Computed values

Formula, Symmetry, Case, experiment, Theory, Remark, Result
Co5Zn2GaB2, P4/mbm, -, -, DFT (r2SCAN), -, mean Bader basin volume (Co) 10.8 Å³; mean Bader basin volume (Zn) 10.5 Å³; mean Bader basin volume (Ga) 11.6 Å³; mean Bader basin volume (B) 7.0 Å³
BiSiTe3, R-3, "Si vacancy, in the growth that favours it most", -, r²SCAN+rVV10 with HSE06 band edges, further charges may be stable, formation energy with Fermi level at valence band top (charge +2) 1.63 eV; formation energy with Fermi level at valence band top (charge +1) 1.30 eV; formation energy with Fermi level at valence band top (charge 0) 1.37 eV; formation energy with Fermi level at valence band top (charge -2) 1.76 eV; formation energy with Fermi level at valence band top (charge -3) 2.81 eV; formation energy with Fermi level at valence band top (charge -4) 4.04 eV
monoclinic Ba2BiTaO6, -, "[010] axis strained by -4.5%, remaining dimensions unchanged", "Ba2BiTaO6 (R-3): band gap 3.2 eV (film, 40 nm, optical absorption)", GLLB-SC, -, theoretical band gap 3.91 eV
Li4Mn8Fe3GaO16, P-4m2, -, -, r²SCAN+U, -, net magnetic moment 0.78 μB/atom
Zr9CoPd9Pb8Bi, P31m, (10-12) surface, -, DFT (r2SCAN), -, surface energy 1.45 J/m2
Tb3Al, Pm-3m, -, -, DFT (r2SCAN), -, reflectance (450 nm) 51 %; reflectance (550 nm) 62 %; reflectance (633 nm) 69 %; reflectance (650 nm) 69 %
Ti8Nb2CrSb5, C2, "Sn substituting for Sb (next to 2 Nb and 8 Ti), 1 in 10", -, PET-OMat-S (machine-learned potential), -, substitution energy 0.36 eV
Al2CrS4, P-1, at 300 K, -, DFT (r2SCAN), -, lattice thermal conductivity within one 100 nm grain (a) 3.0 W/(m K); lattice thermal conductivity within one 100 nm grain (b) 2.7 W/(m K); lattice thermal conductivity within one 100 nm grain (c) 2.3 W/(m K)